Simulation summary

* orthorhombic PtIrMoW [Pmmm]: r²SCAN N(E) within ~0.2 eV of E_F 0.546 states/eV per atom, ⟨v_F⟩ 5.183 10⁵ m/s, Hill-averaged shear modulus G_H 187.3 GPa, Hill-averaged Young's modulus 472.4 GPa, Poisson's ratio ν_H in the Hill approximation 0.261, v_L (polycrystal) 5.611 km s⁻¹
* trigonal NiSe₂ (nickel diselenide) [P3̄m1], (0001) in-plane biaxial strain of -1.2%: vdW-DF-cx N(E) within ~0.2 eV of E_F 0.520 states/eV per atom, ⟨v_F⟩ 4.953 10⁵ m/s, ΔE vs. the undeformed cell 2.733 meV/atom, average in-plane normal stress (+ tensile, − compressive) -2.086 GPa
* cubic FeMn₂As [F4̄3m]: GGA-PBEsol N(E) within ~0.2 eV of E_F 0.779 states/eV per atom, ⟨v_F⟩ 1.674 10⁵ m/s, spin polarization near the Fermi level 96.82 %, Hill-averaged shear modulus G_H 89.71 GPa, Hill-averaged Young's modulus 238.9 GPa, second-order elastic constant C11 307.3 GPa
* TmMn2Ge2 [I4/mmm], +1.5% biaxial strain in the (110) plane: HSE N(E) within ~0.2 eV of E_F 0.235 states/eV per atom, spin polarization near the Fermi level -28.91 %, maximum atom-resolved spin moment 3.728 μ_B [experiment: unstrained TmMn2Ge2 (I4/mmm): ordered moment = 6.63 μB (polycrystal, for Tm, 2 K, neutron powder diffraction)]